DFT results

Calculations on Hf₂FeCoIr₂Ga₂ (P-4m2, #115) with r2SCAN meta-GGA (remark: metallic, and in good metals electrons carry most of the heat) yield a bulk-to-shear modulus ratio of 2.14, a longitudinal wave velocity of 4.23 km/s, a transverse elastic wave velocity vt of 2.27 km/s, a mean sound velocity vm of 2.54 km/s, a Debye temperature TD of 307 K and a minimum phonon thermal conductivity of 0.81 W/m·K.
With r2SCAN meta-GGA, we obtain for ScMg2Hf (P4mm) (remark: metallic, and in good metals electrons carry most of the heat) a bulk-to-shear modulus ratio of 1.34, a longitudinal wave velocity of 4.84 km/s, a transverse elastic wave velocity vt of 2.96 km/s, a mean sound velocity vm of 3.27 km/s, a Debye temperature TD of 344 K and a minimum phonon thermal conductivity of 0.75 W/m·K.
With r2SCAN meta-GGA, we obtain for Mg3In4 (Cmmm) (remark: metallic, and in good metals electrons carry most of the heat) a bulk-to-shear modulus ratio of 2.44, a longitudinal wave velocity of 3.64 km/s, a transverse elastic wave velocity vt of 1.87 km/s, a mean sound velocity vm of 2.10 km/s, a Debye temperature TD of 219 K and a minimum phonon thermal conductivity of 0.50 W/m·K.
With r2SCAN meta-GGA, we obtain for Ti₉O₂N₄ (P-3c1, #165) (remark: metallic, and in good metals electrons carry most of the heat) a bulk-to-shear modulus ratio of 1.67, a longitudinal wave velocity of 8.97 km/s, a transverse elastic wave velocity vt of 5.18 km/s, a mean sound velocity vm of 5.75 km/s, a Debye temperature TD of 767 K and a minimum phonon thermal conductivity of 2.2 W/m·K.
With r2SCAN meta-GGA, we obtain for La₂Mg₁₆Al (R3m, #160) (remark: metallic, and in good metals electrons carry most of the heat) a bulk-to-shear modulus ratio of 1.19, a longitudinal wave velocity of 5.91 km/s, a transverse elastic wave velocity vt of 3.72 km/s, a mean sound velocity vm of 4.10 km/s, a Debye temperature TD of 421 K and a minimum phonon thermal conductivity of 0.89 W/m·K.
With r2SCAN meta-GGA, we obtain for CaAl₂O₄ (monocalcium aluminate) (P2₁, #4) a bulk-to-shear modulus ratio of 1.72, a longitudinal wave velocity of 7.21 km/s, a transverse elastic wave velocity vt of 4.13 km/s, a mean sound velocity vm of 4.59 km/s, a Debye temperature TD of 585 K and a minimum phonon thermal conductivity of 1.6 W/m·K.
With r2SCAN+U, we obtain for MnSb2O4 (P42/mbc) a bulk-to-shear modulus ratio of 2.75, a longitudinal wave velocity of 3.67 km/s, a transverse elastic wave velocity vt of 1.82 km/s, a mean sound velocity vm of 2.04 km/s, a Debye temperature TD of 239 K and a minimum phonon thermal conductivity of 0.63 W/m·K.
With r2SCAN meta-GGA, we obtain for Y₃TiGa₁₂ (P4/mmm, #123) (remark: metallic, and in good metals electrons carry most of the heat) a bulk-to-shear modulus ratio of 2.03, a longitudinal wave velocity of 4.44 km/s, a transverse elastic wave velocity vt of 2.42 km/s, a mean sound velocity vm of 2.70 km/s, a Debye temperature TD of 306 K and a minimum phonon thermal conductivity of 0.75 W/m·K.
With r2SCAN+U, we obtain for MnRhTeO₆ (P-31c, #163) (remark: metallic, and in good metals electrons carry most of the heat) a bulk-to-shear modulus ratio of 2.24, a longitudinal wave velocity of 5.47 km/s, a transverse elastic wave velocity vt of 2.89 km/s, a mean sound velocity vm of 3.23 km/s, a Debye temperature TD of 428 K and a minimum phonon thermal conductivity of 1.2 W/m·K.
With r2SCAN meta-GGA, we obtain for MgSn3 (Pm-3m) (remark: metallic, and in good metals electrons carry most of the heat) a bulk-to-shear modulus ratio of 4.21, a longitudinal wave velocity of 3.29 km/s, a transverse elastic wave velocity vt of 1.40 km/s, a mean sound velocity vm of 1.58 km/s, a Debye temperature TD of 160 K and a minimum phonon thermal conductivity of 0.39 W/m·K.
With r2SCAN+rVV10, we obtain for C₁₅H₁₁ClO (P-1, #2) a bulk-to-shear modulus ratio of 2.39, a longitudinal wave velocity of 3.67 km/s, a transverse elastic wave velocity vt of 1.90 km/s, a mean sound velocity vm of 2.13 km/s, a Debye temperature TD of 296 K and a minimum phonon thermal conductivity of 0.91 W/m·K.
Calculations on Zr₆CoPd (I4/mmm, #139) with r2SCAN meta-GGA (remark: metallic, and in good metals electrons carry most of the heat) yield a bulk-to-shear modulus ratio of 2.31, a longitudinal wave velocity of 4.88 km/s, a transverse elastic wave velocity vt of 2.56 km/s, a mean sound velocity vm of 2.86 km/s, a Debye temperature TD of 312 K and a minimum phonon thermal conductivity of 0.75 W/m·K.
Calculations on CsH₂Br₃ (C2/c, #15) with r2SCAN+rVV10 yield a bulk-to-shear modulus ratio of 2.36, a longitudinal wave velocity of 2.15 km/s, a transverse elastic wave velocity vt of 1.12 km/s, a mean sound velocity vm of 1.25 km/s, a Debye temperature TD of 124 K and a minimum phonon thermal conductivity of 0.27 W/m·K.
Calculations on Mn₄ZnGaN₂ (P-6m2, #187) with r2SCAN meta-GGA (remark: metallic, and in good metals electrons carry most of the heat) yield a bulk-to-shear modulus ratio of 1.23, a longitudinal wave velocity of 5.15 km/s, a transverse elastic wave velocity vt of 3.22 km/s, a mean sound velocity vm of 3.55 km/s, a Debye temperature TD of 463 K and a minimum phonon thermal conductivity of 1.2 W/m·K.
With r2SCAN meta-GGA, we obtain for Y₃As₂P (P-3m1, #164) (remark: metallic, and in good metals electrons carry most of the heat) a bulk-to-shear modulus ratio of 1.42, a longitudinal wave velocity of 5.64 km/s, a transverse elastic wave velocity vt of 3.40 km/s, a mean sound velocity vm of 3.76 km/s, a Debye temperature TD of 387 K and a minimum phonon thermal conductivity of 0.83 W/m·K.
With r2SCAN+rVV10, we obtain for Zr₄CTe₅ (C2/m, #12) (remark: metallic, and in good metals electrons carry most of the heat) a bulk-to-shear modulus ratio of 1.54, a longitudinal wave velocity of 3.99 km/s, a transverse elastic wave velocity vt of 2.36 km/s, a mean sound velocity vm of 2.61 km/s, a Debye temperature TD of 266 K and a minimum phonon thermal conductivity of 0.57 W/m·K.
Calculations on Ba₃Sc₄O₉ (R-3m, #166) with r2SCAN meta-GGA yield a bulk-to-shear modulus ratio of 1.93, a longitudinal wave velocity of 6.46 km/s, a transverse elastic wave velocity vt of 3.58 km/s, a mean sound velocity vm of 3.98 km/s, a Debye temperature TD of 488 K and a minimum phonon thermal conductivity of 1.3 W/m·K.
Calculations on TiCu4ZnIn2 (P4/mmm) with r2SCAN meta-GGA (remark: metallic, and in good metals electrons carry most of the heat) yield a bulk-to-shear modulus ratio of 2.89, a longitudinal wave velocity of 4.57 km/s, a transverse elastic wave velocity vt of 2.22 km/s, a mean sound velocity vm of 2.50 km/s, a Debye temperature TD of 302 K and a minimum phonon thermal conductivity of 0.83 W/m·K.
Measurements on CaMn2As2 (P-3m1) find a Debye temperature of 297 K (trigonal CaAl2Si2-type, single crystal, calorimetric, heat capacity). Calculations on CaMn₂As₂ (P-3m1, #164) with r2SCAN meta-GGA yield a bulk-to-shear modulus ratio of 1.48, a longitudinal wave velocity of 4.91 km/s, a transverse elastic wave velocity vt of 2.93 km/s, a mean sound velocity vm of 3.24 km/s, a Debye temperature TD of 347 K and a minimum phonon thermal conductivity of 0.77 W/m·K.
With r2SCAN meta-GGA, we obtain for Pr2Mo4O15 (P-1) a bulk-to-shear modulus ratio of 2.63, a longitudinal wave velocity of 4.21 km/s, a transverse elastic wave velocity vt of 2.11 km/s, a mean sound velocity vm of 2.37 km/s, a Debye temperature TD of 282 K and a minimum phonon thermal conductivity of 0.75 W/m·K.
With r2SCAN meta-GGA, we obtain for TiVMoAl (F-43m, #216) (remark: metallic, and in good metals electrons carry most of the heat) a bulk-to-shear modulus ratio of 2.19, a longitudinal wave velocity of 6.43 km/s, a transverse elastic wave velocity vt of 3.42 km/s, a mean sound velocity vm of 3.82 km/s, a Debye temperature TD of 460 K and a minimum phonon thermal conductivity of 1.2 W/m·K.
Calculations on beta-lanthanum pentaborate with r2SCAN meta-GGA yield a bulk-to-shear modulus ratio of 1.72, a longitudinal wave velocity of 6.75 km/s, a transverse elastic wave velocity vt of 3.86 km/s, a mean sound velocity vm of 4.29 km/s, a Debye temperature TD of 594 K and a minimum phonon thermal conductivity of 1.7 W/m·K.
With r2SCAN meta-GGA, we obtain for ZnPt(CN)₆ (Fm-3m, #225) a bulk-to-shear modulus ratio of 4.56, a longitudinal wave velocity of 5.66 km/s, a transverse elastic wave velocity vt of 2.33 km/s, a mean sound velocity vm of 2.64 km/s, a Debye temperature TD of 284 K and a minimum phonon thermal conductivity of 0.75 W/m·K.
With r2SCAN+rVV10, we obtain for C₁₈H₁₂N₂O₄ (P-1, #2) a bulk-to-shear modulus ratio of 2.06, a longitudinal wave velocity of 3.70 km/s, a transverse elastic wave velocity vt of 2.01 km/s, a mean sound velocity vm of 2.24 km/s, a Debye temperature TD of 309 K and a minimum phonon thermal conductivity of 0.92 W/m·K.